First-principles data

PET-MAD-S 1.6 (machine-learned potential) predicts that Cu2CdSnTe4 (I-42m) (+0.75% uniaxial strain along [100]) (remark: without LO-TO splitting) has a highest zone-center phonon frequency of 180 cm-1. Experiment gives unstrained Cu2CdSnTe4 (I-42m) a highest zone-centre phonon of 196 cm⁻¹ (powder, Raman).
r²SCAN predicts that tetragonal AgMg2AlS4 (I-42m, No. 121) has a gap slope with pressure of 64.3 meV/GPa, a calculated gap slope with log volume of -4.12 eV, a calculated least direct gap slope with log volume of -4.06 eV and a hydrostatic bulk modulus of 64.1 GPa.
r2SCAN+rVV10 gives C7H11NOS (P-1) a field gradient Vzz (O) of -13.0 ×10²¹ V/m², a field gradient's asymmetry (O) of 0.53, a quadrupole coupling size (O) of 8.05 MHz, a highest NQR line (O) of 2.30 MHz, a field gradient Vzz (N) of -6.58 ×10²¹ V/m² and a field gradient's asymmetry (N) of 0.38.
r2SCAN+rVV10 predicts that triclinic Bi2S5 (P-1, No. 2) has a formation energy of -0.29 eV/atom.
HSE06 gives monoclinic K3La(PO4)2 (P21/m, No. 11) a calculated least direct gap of 6.84 eV and a calculated band gap with spin-orbit coupling of 6.77 eV.
HISS+SOC gives bcc tantalum metal (+2.4% strain along the [111] axis, no transverse cell relaxation) a density of states within about 0.2 eV of the Fermi level of 1.053 states/eV per atom, a mean Fermi velocity of 6.648 10⁵ m/s, an energy relative to the unstrained cell of 10.28 meV/atom and a uniaxial stress, positive in tension of 7.423 GPa.
r2SCAN+SOC predicts that holes in WO2F2 (Pmc21) has a highest power factor over relaxation time (300 K) of 9.7 ×10¹⁰ W/(m K² s), a highest power factor over relaxation time (600 K) of 19 ×10¹⁰ W/(m K² s) and a highest power factor over relaxation time (900 K) of 27 ×10¹⁰ W/(m K² s).
r²SCAN predicts that Ta2VRh (P4/mmm) has a density of states within about 0.2 eV of the Fermi level of 0.820 states/eV per atom, a mean Fermi velocity of 3.486 10⁵ m/s, a Drude plasma energy (mean over directions) of 4.696 eV, a Drude plasma energy (in the basal plane) of 5.102 eV, a Drude plasma energy (along c) of 3.752 eV and a resistivity times mean free path, ρλ (mean over directions) of 9.489 10⁻¹⁶ Ω m².